DFT results

When ZnV2O6 (C2) is measured, the density is 4350 kg/m³. DFT (r2SCAN) gives zinc metavanadate (ZnV$_2$O$_6$) (No. 15) an E$_{hull}$ of 51 meV/atom, a cohesive energy E$_c$ of 5.38 eV atom⁻¹ and a density of 4.72 g/cc. r²SCAN+rVV10 gives cubic double perovskite caesium silver antimony iodide an E$_{hull}$ of 14 meV/atom, a cohesive energy E$_c$ of 2.57 eV atom⁻¹, a density of 4.95 g/cc and a DFT+SOC formation energy of -0.933 eV atom⁻¹. r²SCAN+U gives NiIn2SnO6 (R3) an E$_{hull}$ of 39 meV/atom, a density of 7.03 g/cc and a DFT+SOC formation energy of -1.764 eV atom⁻¹. r²SCAN+rVV10 predicts that Fr$_2$MnTe$_2$ (No. 72) has an E$_{hull}$ of 0.0 meV/atom, a density of 5.66 g/cc and a DFT+SOC formation energy of -1.062 eV atom⁻¹. r²SCAN+U predicts that K$_2$NaUCl$_6$ (No. 14) has an E$_{hull}$ of 27 meV/atom and a density of 3.09 g/cc. DFT (r2SCAN) predicts that Na$_2$GeTeS$_4$ (No. 82) has an E$_{hull}$ of 65 meV/atom, a cohesive energy E$_c$ of 3.21 eV atom⁻¹, a density of 3.32 g/cc and a DFT+SOC formation energy of -0.700 eV atom⁻¹. r²SCAN+rVV10 predicts that Zr$_2$I$_3$Cl$_3$ (No. 38) has an E$_{hull}$ of 22 meV/atom, a cohesive energy E$_c$ of 4.12 eV atom⁻¹, a density of 4.12 g/cc and a DFT+SOC formation energy of -1.584 eV atom⁻¹. DFT (r2SCAN) predicts that K$_2$HgTiO$_4$ (No. 5) has an E$_{hull}$ of 54 meV/atom, a cohesive energy E$_c$ of 4.31 eV atom⁻¹, a density of 4.73 g/cc and a DFT+SOC formation energy of -2.041 eV atom⁻¹. r²SCAN+rVV10 gives RbAgI$_2$ (No. 63) an E$_{hull}$ of 23 meV/atom, a cohesive energy E$_c$ of 2.71 eV atom⁻¹, a density of 4.67 g/cc and a DFT+SOC formation energy of -0.967 eV atom⁻¹. DFT (r2SCAN) gives Na5PS4F2 (Amm2) an E$_{hull}$ of 38 meV/atom, a cohesive energy E$_c$ of 3.51 eV atom⁻¹ and a density of 2.18 g/cc. r²SCAN+U+rVV10 predicts that C2H9FeNO7P2 (P-1) has an E$_{hull}$ of 90 meV/atom and a density of 2.34 g/cc. r²SCAN+rVV10 gives C18H10Br2N2O4 (P21/c) an E$_{hull}$ of 320 meV/atom, a cohesive energy E$_c$ of 5.31 eV atom⁻¹ and a density of 2.09 g/cc. DFT (r2SCAN) predicts that alpha-strontium metatantalate has an E$_{hull}$ of 0.0 meV/atom, a cohesive energy E$_c$ of 7.16 eV atom⁻¹, a density of 7.64 g/cc and a DFT+SOC formation energy of -3.292 eV atom⁻¹. r²SCAN+rVV10 predicts that C$_{12}$H$_{40}$As$_2$Mn$_3$N$_8$S$_8$ (No. 2) has an E$_{hull}$ of 67 meV/atom, a cohesive energy E$_c$ of 3.93 eV atom⁻¹ and a density of 1.90 g/cc. r²SCAN+U predicts that chromium antimonate (CrSbO$_4$) (No. 14) has an E$_{hull}$ of 0.0 meV/atom, a density of 6.06 g/cc and a DFT+SOC formation energy of -1.985 eV atom⁻¹. r²SCAN+rVV10 predicts that RbBaAsSe$_4$ (No. 11) has an E$_{hull}$ of 0.0 meV/atom, a cohesive energy E$_c$ of 3.56 eV atom⁻¹ and a density of 4.49 g/cc. r²SCAN+U predicts that monoclinic cobalt metagermanate (remark: One compound that might be among its lowest competing phases, Co29Ge13O56 (from the Materials Project, space group R3, with 98 atoms in its primitive cell), went uncalculated, so the energy above the hull may be too low) has an E$_{hull}$ of 12 meV/atom. In the lab, CuF2 (P21/c) shows a density of 4.85 g/cm³. r²SCAN+U gives rutile-type copper difluoride (No. 136) an E$_{hull}$ of 11 meV/atom and a density of 5.03 g/cc. r²SCAN+rVV10 gives Rb5Au3O2 (Pbam) an E$_{hull}$ of 12 meV/atom, a cohesive energy E$_c$ of 2.92 eV atom⁻¹, a density of 6.03 g/cc and a DFT+SOC formation energy of -0.759 eV atom⁻¹. r²SCAN+rVV10 predicts that C$_{14}$H$_8$Mn$_2$MoN$_{12}$ (No. 2) has an E$_{hull}$ of 297 meV/atom, a cohesive energy E$_c$ of 5.27 eV atom⁻¹ and a density of 1.91 g/cc. r²SCAN+U predicts that HgPu(PO$_4$)$_2$ (No. 12) has an E$_{hull}$ of 0.0 meV/atom and a density of 5.59 g/cc. DFT (r2SCAN) predicts that LiTiO(PO4) (P-1) has an E$_{hull}$ of 14 meV/atom, a cohesive energy E$_c$ of 5.81 eV atom⁻¹ and a density of 3.18 g/cc. r²SCAN+rVV10 gives Sn$_2$ClF$_3$ (No. 11) an E$_{hull}$ of 33 meV/atom, a cohesive energy E$_c$ of 3.95 eV atom⁻¹, a density of 4.54 g/cc and a DFT+SOC formation energy of -2.123 eV atom⁻¹. r²SCAN+rVV10 predicts that C$_5$H$_5$ClNO$_4$Re (No. 14) has an E$_{hull}$ of 242 meV/atom, a cohesive energy E$_c$ of 5.04 eV atom⁻¹, a density of 3.00 g/cc and a DFT+SOC formation energy of -0.579 eV atom⁻¹. DFT (r2SCAN) gives strontium pentafluoroaluminate (SrAlF$_5$) (No. 87) an E$_{hull}$ of 11 meV/atom, a cohesive energy E$_c$ of 5.44 eV atom⁻¹ and a density of 3.90 g/cc. r²SCAN+U gives ScVO3 (R-3) an E$_{hull}$ of 46 meV/atom and a density of 4.37 g/cc. r²SCAN+U predicts that RbCdUBr$_6$ (No. 163) has an E$_{hull}$ of 33 meV/atom and a density of 4.27 g/cc. DFT (r2SCAN) gives PrNdN$_2$ (No. 166) (remark: 4f levels left out) an E$_{hull}$ of 2 meV/atom and a density of 7.45 g/cc. r²SCAN+rVV10 predicts that MoTe$_2$Se$_2$Br (No. 2) has an E$_{hull}$ of 45 meV/atom, a cohesive energy E$_c$ of 3.41 eV atom⁻¹, a density of 5.86 g/cc and a DFT+SOC formation energy of -0.418 eV atom⁻¹. Experiment gives TiCl3 (hexagonal) a density of 2.64 g/cm³ (298 K). r²SCAN+U+rVV10 gives beta-titanous chloride (No. 193) an E$_{hull}$ of 32 meV/atom and a density of 2.62 g/cc. DFT (r2SCAN) gives potassium metaarsenate (KAsO$_3$) (No. 2) an E$_{hull}$ of 0.0 meV/atom, a cohesive energy E$_c$ of 4.12 eV atom⁻¹ and a density of 3.06 g/cc. DFT (r2SCAN) gives MgV2Se4 (C2/m) an E$_{hull}$ of 11 meV/atom, a cohesive energy E$_c$ of 4.15 eV atom⁻¹ and a density of 5.10 g/cc.